DFT-r2SCAN run on Pd6AuZn (P4/mmm, No. 123) finished: mean atomic volume = 15 Å³ per atom
DFT-PBEsol run on LaAs2 (P21/m) finished: mean atomic volume = 23 Å³ per atom; vs experimental value: LaAs2 (Cc): volume = 24.90 Å³/atom (295 K, diffraction)
DFT-r2SCAN run on Ba2Pt2Al (Fdd2, No. 43) finished: mean atomic volume = 27 Å³ per atom
DFT-HSE06 run on DyTaO4 (P2/c) finished: mean atomic volume = 12 Å³ per atom; vs experimental value: volume = 12.36 Å³/atom (diffraction)